Calculated properties

With r²SCAN, we obtain for Al3YO6 (space group #15) (at 600 K) a median mean free path of heat carriers of 14 nm, a median group speed of heat-conducting phonon modes of 4.3 km/s and a median relaxation time τ of the heat carriers of 3.0 ps. Calculations on hexagonal close-packed ruthenium metal with r²SCAN (remark: metallic, and in good metals electrons carry most of the heat) yield a K/μ of 1.63, a longitudinal sound velocity of 7.05 km/s, a sound velocity vT (shear mode) of 4.10 km/s, an average sound speed v_avg of 4.55 km/s, a θD of 569 K and a κ_min of 1.5 W m⁻¹ K⁻¹. When it is measured, the longitudinal speed of sound is 6530 m/s, the transverse speed of sound is 3.93 km/s (single crystal, 295 K) and the Debye temperature is 600 K (hexagonal, approximate). With r²SCAN+rVV10, we obtain for C10H12Br6N4O (space group #43) a mean C Bader volume of 9.7 Å^3, a mean H Bader volume of 4.1 Å^3, a mean O Bader volume of 20.2 Å^3, a mean N Bader volume of 14.7 Å^3 and a mean Br Bader volume of 36.9 Å^3. With r²SCAN, we obtain for Sn5As4P (space group #139) a B0 of 74 GPa.